Tables give the first ionization energy of copper as 7.73 eV. The element zinc has a first ionization energy of 9.39 eV. The first ionization energy of gallium is 6.00 eV. The measured first ionization energy of germanium is 7.90 eV. Arsenic's first ionization energy is 9.79 eV. Selenium's first ionization energy is 9.75 eV. Bromine has a first ionization energy of 11.81 eV. Krypton's first ionization energy is 14.00 eV. The first ionization energy of the rubidium atom is 4.18 eV. The first ionization energy of the strontium atom is 5.69 eV.